Simulation summary

According to r2SCAN+rVV10, orthorhombic Ba2ScGaS5 [#36] (300 K) has a lattice thermal conductivity within one 100 nm grain (a) of 3.6 W/(m K), a lattice thermal conductivity within one 100 nm grain (b) of 0.88 W/(m K) and a lattice thermal conductivity within one 100 nm grain (c) of 1.2 W/(m K).
At the r2SCAN+rVV10 level, monoclinic Sr4AsPBr2 [#10] (300 K) shows a cubic forces at classical thermal displacements percent of harmonic of 19, a four phonon percent of heat carrying phonons scattering of 19 and a tunnelling percent of conductivity of 6.
At the GW (G0W0@r2SCAN) level, orthorhombic InS [Pnnm] (start: r²SCAN) shows a theoretical band gap of 1.95 eV. Experiment gives InS (Pnnm) a band gap of 2.07 eV (β, orthorhombic, indirect).
At the r2SCAN with HSE06 band edges level, Y3Si5 on ZnTe(110) (remark: this method failed a lab check: a barrier's change between two contacts on one III–V crystal; this method failed a lab check: a barrier's change between two nitrides or other such compounds on Si or Ge) shows an electron barrier of 0.951 eV and a hole barrier of 1.01 eV.
At the r²SCAN level, orthorhombic niobium oxyphosphate [#33] (remark: signs depend on the cell's orientation) shows a second-harmonic coefficient (d32) of -0.57 pm/V, a second-harmonic coefficient (d31) of -0.40 pm/V and a second-harmonic coefficient (d33) of 0.02 pm/V.
At the DFT-LDA level, tetragonal PtCu3 [#139] (remark: doubtful: it includes the strain energy of another functional's geometry) shows an energy of formation of -0.11 eV per atom. In experiments on PtCu3 (Pm-3m), the formation enthalpy is -43.2 kJ/mol.
At the r²SCAN level, tetragonal LaAgGa2Al [#119] shows a volume of 20.5 Å³ per atom.
According to HSE06 + SOC, electron carriers in monoclinic lithium metatitanate has a Seebeck coefficient at 300 K (doping 1e+18 per cm³) of -653 μV/K, a Seebeck coefficient at 300 K (doping 1e+19 per cm³) of -456 μV/K, a Seebeck coefficient at 300 K (doping 1e+20 per cm³) of -263 μV/K and a Seebeck coefficient at 300 K (doping 1e+21 per cm³) of -99 μV/K.
According to PBE0, antisite B on the N sublattice in h-boron nitride [#194] (remark: B_N(+1) may not be converged) has a transition level above valence band (+1/0) of 0.96 eV.
At the r²SCAN level, orthorhombic Ca2Zn3Ga5 [#72] shows a permittivity at 633 nm (ε1) of -1.6 and a permittivity at 633 nm (ε2) of 29.
At the HSE level, Li on Mg's site in Sr3MgPtO6 [R-3c] (remark: further charges may be stable) shows a transition level above valence band (0/-1) of 0.64 eV and a transition level below conduction band (0/-1) of 3.85 eV.
According to r²SCAN, the (011) face of orthorhombic Sc2SeS2 [#71] has a surface energy of 0.41 J/m².
At the r2SCAN+rVV10 with HSE06 band edges level, Se on the Br site in orthorhombic BaThBr6 [#51] (4i site, fractional coordinates 0.07, 0, 0.86, growth regime where this defect forms most readily) shows a formation energy with Fermi level in mid gap of 0.65 eV.
At the r2SCAN+rVV10 with HSE06 band edges level, S vacancy in ZrTiS4 [C2/m] (site 4i at 0.12 0 0.77, in the growth that favours it most) (remark: further charges may be stable) shows a formation energy with Fermi level at valence band top (charge +2) of -0.47 eV and a formation energy with Fermi level at valence band top (charge +1) of 0.45 eV.
According to SCAN, Ba2LaFeO6 [Fm-3m] (remark: not the ground state) has a volume of 14.7 Å³ per atom.
At the r2SCAN with hybrid band edges level, the amorphous Al0.5Sn0.5O1.5N0.17/GaN insulator-semiconductor interface (remark: a learned potential made the glass) shows a hole barrier of 0.552 eV.
According to r²SCAN, tetragonal TaFeRh2 [#123] has a states at the Fermi level per eV per atom of its element (Ta 5d) of 0.29, a states at the Fermi level per eV per atom of its element (Fe 3d) of 0.65 and a states at the Fermi level per eV per atom of its element (Rh 4d) of 0.23.
At the r²SCAN level, monoclinic BaMg9Zn3 [#12] shows a field gradient Vzz (Ba) of 1.99 ×10²¹ V/m², a field gradient's asymmetry (Ba) of 0.84, a quadrupole coupling size (Ba) of 11.3 MHz and a highest NQR line (Ba) of 6.30 MHz.
At the r2SCAN+rVV10 level, triclinic Ag3Cr(NH3)6(CN)6·2H2O [#2] shows a shear modulus of 6.3 GPa, a Young's modulus of 17.2 GPa, a Poisson ratio of 0.36, a density of 2.40 g/cm³, a hydrostatic bulk modulus of 19.0 GPa and a universal anisotropy index of 2.1.
At the r²SCAN level, rhombohedral La2RhAg [#166] shows a colour CIELAB (L*) of 76, a colour CIELAB (a*) of 3, a colour CIELAB (b*) of 3 and a colour CIELAB (C*) of 5.
According to GGA-PBEsol, monoclinic tin dioxide [#14] has a mean electron mass of 0.21 electron masses. Experimentally, SnO2 (P42/mnm) has an electron mass of 0.3 m_e (density-of-states).
At the Meep, on r2SCAN level, Fe8N [I4/mmm] shows a wire-grid extinction ratio at 248 nm of 23.0 dB and a wire-grid transmittance at 248 nm of 47 %.
According to GGA-PBEsol, cubic Mn4Se3S [#215] (in the Mg4Se3S lattice) has a theoretical band gap of 0.00 eV.
According to HSE, a neutral Cl vacancy in a sheet of cobalt(III) chloride (32 atoms per supercell) (remark: doubtful: the cell may not be fully relaxed) has a theoretical widest gap near the Fermi level of 1.591 eV and a theoretical gap between filled and empty levels of 1.591 eV.